DFT results

When PN$_4$H$_8$I (P4/nbm) is calculated with r2SCAN+D4, the theoretical E$_g$^dir is 4.61 eV.

When Tl$_4$SnTeS$_2$ (I4/mcm) (no spin) is calculated with r2SCAN, the atomic volume is 29.1 Å³ per atom.

When YPtSb (F-43m) (at 1 GPa) is calculated with PBEsol, the lowest zone-center optical phonon frequency (negative if imaginary) is 135.2 cm⁻¹, the average lattice thermal conductivity at 300 K is 5.786 W/(m K) and the Tr(κ$_L$)/3 at 300 K with zero isotopic mass variance is 5.811 W/(m K).

When Na$_2$(OH)$_2$·3H$_2$O (P2) is calculated with r2SCAN+rVV10, the ρ$_{calc}$ is 1.74 g/cm³, the formation energy ΔE$_{cp}$ relative to the most competing phases is 34 meV/atom and the cohesive energy is 3.57 eV/atom.

When half-Heusler hafnium nickel stannide (F-43m) is calculated with PET-OMAD-S (machine-learned potential) (remark: without LO-TO splitting), the highest-frequency Γ mode without LO–TO splitting is 223 cm⁻¹.

We ran MACE-MPA-0 (machine-learned potential) on TaInN$_2$ (P3m1) (remark: doubtful: it relaxed to a cell whose proportions differ from the given one's by over 8%) and found that its atomic volume is 19.5 Å³ per atom.

We ran r2SCAN on Zn$_2$SeS$_3$ (P2$_1$) and found that its net magnetic moment μ is 0.00 Bohr magnetons per atom.

When MgIn$_2$Te$_4$ (magnesium indium telluride) (I-4) is calculated with r2SCANh, the theoretical E$_g$ is 2.22 eV.

We ran r2SCAN on KB3H8 (Cmcm) and found that its ρ$_{calc}$ is 1.14 g/cm³, its formation energy ΔE$_{cp}$ relative to the most competing phases is 56 meV/atom and its cohesive energy is 3.43 eV/atom.

When InGaS (P-3m1) is calculated with r2SCAN+rVV10, the width of the hyperbolic energy window is 0.00 eV, the CIE 1976 a,b chroma is 16, the CIELAB lightness is 79, the CIELAB a* is 2, the b* is 15 and the minimum principal-axis plasma energy ħω_p,min is 2.96 eV.

When Na$_3$AlF$_6$ (sodium aluminum hexafluoride) (R-3) is calculated with r2SCAN+rVV10, the net magnetic moment μ is 0.00 Bohr magnetons per atom.

When Rb$_2$SnTe$_5$ (I4/mcm) is calculated with r2SCAN+rVV10, the net magnetic moment μ is 0.00 Bohr magnetons per atom.

We ran PET-OMAD-S (machine-learned potential) on sphalerite-type cadmium(II) selenide and found that its VRH shear modulus G is 14.75 GPa, its polycrystalline Young's modulus (Hill) is 40.38 GPa, its stiffness matrix element C11 is 62.38 GPa, its stiffness matrix element C12 is 45.65 GPa, its stiffness matrix element C44 is 21.56 GPa and its highest zone-center phonon frequency of the computed cell is 181.7 cm⁻¹. Experimentally, CdSe (F-43m) has a Young's modulus of 53 GPa (film, on GaSb (211)B substrate, nanoindentation). Experimentally, CdSe (P63mc) has a shear modulus of 15.3 GPa.

When SiGe (Pmma) (-1.5% biaxial strain in the (001) plane, other dimensions held) is calculated with HSE06, the theoretical E$_g$ is 0.82 eV. In the lab, Si0.5Ge0.5 (alloy, amorphous) shows an optical gap of 1.43 eV (film, hydrogenated a-Si,Ge:H, about 50 at.% Ge, magnetron sputtered, Tauc plot).

We ran PBE on ScTcB$_2$ (Amm2) and found that its ΔH$_f$ is -0.65 eV/atom.

We ran r2SCAN on RbTaO3 (Amm2) and found that its electronic dielectric permittivity ε$_{el}$ (r2SCAN meta-GGA) is 4.78.

When Al$_3$VO$_6$ (P-1) is calculated with r2SCAN+U, the shear modulus μ is 136 GPa and the Young's modulus is 344 GPa.

We ran r2SCAN+U on NiTiO3 (R3c) and found that its largest atomic magnetic moment is 1.67 μB, its saturation magnetic polarisation J$_s$ is 0.00 T and its energy of the lowest non-ferromagnetic order relative to the ferromagnetic state is -7 meV per magnetic atom. In the lab, NiTiO3 (R-3) shows an ordered moment of 2.3 μB (for Ni, neutron diffraction). In the lab, NiTiO3 (R-3) shows a saturation moment per atom of 0.446 μB (in a saturating field, 1.5 K, pulsed-field magnetisation).

We ran PBEsol on ZnGeN$_2$ (zinc germanium dinitride) (R-3m) and found that its Θ$_D$ (elastic) is 587.3 K.

We ran r2SCAN on SbSeBr (antimony selenide bromide) (Pnma) and found that its effective hole mass m$_h$* along the direction of largest mass is 1.33 m0, its energy separation between the highest and second-highest valence bands at the VBM k-point is 0.47 eV, its minimum interband spacing to the next-higher band over near-edge electron states is 0.00 eV, its minimum energy spacing between the highest and second-highest valence bands near the band edge is 0.36 eV and its direction-averaged effective mass of electrons or holes, whichever is heavier (r2SCAN) is 0.88 m0.

When hcp elemental lithium is calculated with MEAM (force field), the atomic volume is 21.3 Å³ per atom. In the lab, it shows a volume of 21.34 Å³/atom (78 K, diffraction).

When Na2LaI5 (C2/m) is calculated with r2SCAN, the net magnetic moment μ is 0.00 Bohr magnetons per atom.

When defect chalcopyrite cadmium indium telluride is calculated with PBEsol (remark: without LO-TO splitting), the highest-frequency Γ mode without LO–TO splitting is 173 cm⁻¹. Experiment gives CdIn2Te4 (I-42m) a highest zone-centre phonon of 169 cm⁻¹ (infrared reflectivity).

We ran PET-OMAD-S (machine-learned potential) on InAl$_2$N$_2$Sb (I-4m2) and found that its atomic volume is 16.9 Å³ per atom.

When CsSiI$_3$ (R3m) is calculated with r2SCAN+rVV10 with independent particles and HSE06's gap, where absorption reaches 1 per μm, the absorption onset (α = 1 μm⁻¹) is 0.79 eV.

When NaZr$_2$CO$_2$ (P-3m1) is calculated with PBEsol, the atomic volume is 12.4 Å³ per atom.

We ran HSE06@PBE on Cd$_4$S$_3$Se (P-43m) and found that its theoretical E$_g$ is 1.82 eV.

We ran r2SCAN+U on ramsdellite manganese(IV) oxide (element: Li) and found that its theoretical E$_g$ after Li filling is 1.20 eV.

When Na2ZnSn5 (I-42d) is calculated with PBE, the ρ$_{calc}$ is 4.97 g/cm³, the formation energy ΔE$_{cp}$ relative to the most competing phases is -19 meV/atom and the cohesive energy is 2.53 eV/atom.

We ran a constant relaxation time in r2SCAN with spin-orbit coupling on KLiCd$_2$Bi$_2$ (P-3m1) (temperature: 300) and found that its intrinsic (undoped) thermoelectric power at 300 K is -48 μV/K.

We ran r2SCAN+rVV10, for the best-conducting or the mean polarisation on NaCaIn$_2$Se$_4$ (I-4m2) and found that its ħω_p of the lowest plasmon (most conductive polarisation or polarisation average) is 1.17 eV.

We ran r2SCAN on hcp lutecium (+2% uniaxial strain along [0001]) and found that its electronic density of states near the Fermi level (within about 0.2 eV) is 1.729 states/eV per atom, its average Fermi velocity is 2.910 10⁵ m/s, its directionally averaged bare plasma frequency is 4.000 eV, its basal-plane Drude plasma energy ħω_p is 3.263 eV, its ħω_p,c is 5.168 eV and its direction-averaged resistivity scaling figure of merit (ρ$_{0λ}$) is 10.06 10⁻¹⁶ Ω m².